monoclinic Cs2TaI4Cl2 (C2/m, No. 12) | r2SCAN+rVV10 shifted to the HSE06 gap | n at 589 nm along the indicatrix axis 35° from the crystallographic c axis: 2.00 | refractive index at 589 nm for light polarized at 44° to a: 2.10 | refractive index at 589 nm in a direction 4° from the b axis: 2.19
CePt2 (Fd-3m) | r²SCAN | plasma frequency ωp: 2.40 eV | RMS Fermi velocity: 3.29 ×10⁵ m/s | product of resistivity and mean free path: 32.7 ×10⁻¹⁶ Ω m² | spin polarization of the current: -65 %
monoclinic Pt6Cu3Al (P21/m, No. 11) | r²SCAN | bulk resistivity times mean free path along the axis where the product is largest: 22.3 ×10⁻¹⁶ Ω m²
orthorhombic ordered FrZn0.5Cd0.5Sb0.25As0.75 (Imm2, No. 44) | GGA-PBEsol | cell volume per atom: 34.5 Å^3/atom
tetragonal LaPdZn2Si (I4mm, No. 107) | GGA-PBEsol | lowest zone-centre optic mode frequency (negative when imaginary): 87.32 cm^-1 | phonon-limited basal-plane resistivity at room temperature: 16.71 μΩ-cm | ρph(300 K) along c: 19.71 μΩ-cm | electron-phonon interaction constant lambda: 0.384 | electronic mean free path at room temperature: 7.565 nm
MgZrN2 (R-3m), at 10 GPa | GGA-PBEsol | lowest zone-centre optic mode frequency (negative when imaginary): 195.0 cm^-1 | average high-frequency dielectric constant: 8.968 | average lattice thermal conductivity at room temperature: 25.77 W/(m K) | phonon thermal conductivity perpendicular to the c-axis at room temperature: 29.21 W/(m K) | lattice thermal conductivity in the c direction at room temperature: 18.87 W/(m K) | lattice thermal conductivity (κxx + κyy + κzz)/3 at room temperature with one isotope per element: 27.29 W/(m K)
hexagonal LaHTe (P-6m2, No. 187), temperature: 900, bands: hse06, carriers: electrons, doping: 19 | r2SCAN's bands fitted to HSE06's (with spin-orbit coupling) | input bandgap (HSE06+SOC): 2.33 eV
monoclinic Zr2Ta4Ga3C3 (C2/c, No. 15) | r²SCAN | bulk resistivity times mean free path along the axis where the product is largest: 43.1 ×10⁻¹⁶ Ω m²
glassy hafnium silicon oxide (Si/(Hf+Si) = 0.07) | r2SCAN+rVV10 (remark: a learned potential made the glass; this method failed its lab check; its conductivities tend to be low) | Allen-Feldman thermal conductivity at room temperature: 0.812 W/(m K) | heat diffusivity at room temperature: 0.326 mm²/s
hexagonal Mn4Sb3Te (P-6m2, No. 187) | r²SCAN | plasma frequency ωp: 2.68 eV | RMS Fermi velocity: 4.19 ×10⁵ m/s | product of resistivity and mean free path: 31.1 ×10⁻¹⁶ Ω m² | smallest intraband plasma frequency: 0.87 eV | maximum plasma frequency: 3.23 eV | ρ × λ (best axis): 21.6 ×10⁻¹⁶ Ω m²
Sc2Rh2GaAl3 (Cm) | r²SCAN | abs. cross section per particle volume (small sphere in water, 400–700 nm): 19 μm²/μm³ | abs. cross section per particle volume (small sphere in water, 700–1350 nm): 5.7 μm²/μm³
hexagonal YbMnGe (P-62m, No. 189) | r²SCAN | cell volume per atom: 19.9 Å^3/atom [observed: volume = 19.18 Å³/atom (diffraction)]
monoclinic V4Cr2Zn3C3 (C2/c, No. 15) | r²SCAN | Bader volume averaged over V sites: 9.6 Å³ | Bader volume averaged over Cr sites: 10.7 Å³ | Bader volume averaged over Zn sites: 16.8 Å³ | Bader volume averaged over C sites: 10.3 Å³
Cs2AcLaSeS3 (Pm) | r²SCAN (remark: doubtful) | electron effective mass m*: 0.57 m0
HfSnO4 (Cmmm), at 7.5 GPa | HSE | calculated Eg^dir: 4.432 eV
C13H10BrN3O3 (P-1) | r2SCAN+rVV10 | energy separation ΔE to the next valence band: 0.06 eV
cubic TlMnCl3 | r2SCAN+U+rVV10 | Vzz(Tl): 0.00 ×10²¹ V/m² | Vzz(Mn): 0.00 ×10²¹ V/m² | Vzz(Cl): 8.51 ×10²¹ V/m² | electric field gradient asymmetry η at the chlorine nucleus: 0.00 | magnitude of CQ(Cl): 16.8 MHz | highest ν_NQR(Cl): 8.40 MHz
wurtzite ZnO (P63mc, No. 186), Zn-site Ce, in the growth that favours it most | r2SCAN with HSE06 band edges (remark: further charges may be stable) | defect formation energy with EF halfway between the VBM and CBM: -0.09 eV
CsKIBr (R3m) | r2SCAN+rVV10 shifted to the HSE06 gap | n(E ⊥ c) at 589 nm: 1.71 | index of refraction for c-polarized light (589 nm): 1.72
orthorhombic ScZrCo2Si2 (Pmc21, No. 26) | r²SCAN | average energy of a set of vacancies: 2.46 eV
hexagonal CsHoS2 (P63/mmc, No. 194) | r2SCAN+rVV10 shifted to the HSE06 gap (remark: 4f levels left out) | E_onset (direct absorption, α = 1/μm): 3.78 eV | calculated blueshift of the absorption onset from the bandgap: 0.71 eV | E_onset (direct absorption, α = 10/μm): 3.93 eV | direct absorption coefficient at 589 nm: 0.00 per μm | ideal solar cell efficiency for a 0.5 μm thick absorber with direct absorption only: 0.2 %
trigonal PdAuSnBi (P3m1, No. 156), neutral Pd vacancy, 36-atom cell | GGA-PBEsol | D(E) averaged from about 0.4 eV below to about 0.4 eV above EF: 0.442 states/eV per atom
rhombohedral Ca14Si19 (R-3c, No. 167) | r²SCAN | 11 component of the elastic stiffness tensor in Voigt notation: 120 GPa | 12 component of the elastic stiffness tensor in Voigt notation: 32.8 GPa | 13 component of the elastic stiffness tensor in Voigt notation: 28.2 GPa | 33 component of the elastic stiffness tensor in Voigt notation: 132 GPa | 44 component of the elastic stiffness tensor in Voigt notation: 37.1 GPa | 14 component of the elastic stiffness tensor in Voigt notation: -2.9 GPa
Pm-3m ZrRh3(100) on Pnma NiGe(001) | r2SCAN+rVV10 | ideal work of separation: 3.76 J/m^2 | shortest interatomic distance across the interface: 2.33 angstrom | CPD: 0.18 eV
monoclinic Li4CoIrO6 (C2, No. 5) | r2SCAN+U | effective mass of conduction electrons along a direction inclined 3° to the reciprocal lattice vector a*: 13 m0 | me*[010]: 20 m0 | effective mass of electrons at an angle of 3° to the crystallographic c axis: 23 m0
tetragonal ordered Mg0.5Cd0.5Se (P-4m2, No. 115) | a hybrid's calculation of manganese's light (HSE06 ΔSCF on r2SCAN+U's structure, scaled to measurement) | photon energy of Mn(II) emission: 2.171 eV
hexagonal TiMo2TaTe8 (P-6m2, No. 187) | rev-vdW-DF2 | D(E) averaged from about 0.4 eV below to about 0.4 eV above EF: 0.447 states/eV per atom
hexagonal TiCuAg (P63/mmc, No. 194) | SCAN (remark: doubtful: it includes the strain energy of another functional's geometry) | energy relative to the composition-weighted average of TiCu2 and TiAg2 in their P6/mmm forms: 25.96 meV/atom
orthorhombic BiNbO4 (Cmc21, No. 36) | r²SCAN | spontaneous electric polarisation (Ps): 47.0 μC/cm² | ferroelectric switching barrier (upper bound): 8.7 meV/atom | potential-well depth of the polar phase (upper limit): 8.7 meV/atom | upper limit on the intrinsic ferroelectric switching field Esw: 3.2 MV/cm | energy difference ΔE (non-polar reference minus polar structure): 8.7 meV/atom
tetragonal Sr3Zn2In (P4/mmm, No. 123) | r²SCAN | Sr-4d N(EF) per eV per Sr atom: 0.63 | Zn-3d N(EF) per eV per Zn atom: 0.004 | In-5s N(EF) per eV per In atom: 0.045 | In-5p N(EF) per eV per In atom: 0.64
vertical ZrNBr/MoSi2N4 heterostructure of monolayers | r2SCAN+rVV10 with HSE06 band edges | Ec(ZrNBr) - Ec(MoSi2N4): -0.869 eV
monoclinic MnCrSbF6 (C2/c, No. 15) | r2SCAN+U | Vzz(Mn): 5.07 ×10²¹ V/m² | electric field gradient asymmetry η at the manganese nucleus: 0.39 | magnitude of CQ(Mn): 40.5 MHz | highest ν_NQR(Mn): 11.8 MHz | Vzz(Cr): -3.01 ×10²¹ V/m² | electric field gradient asymmetry η at the chromium nucleus: 0.48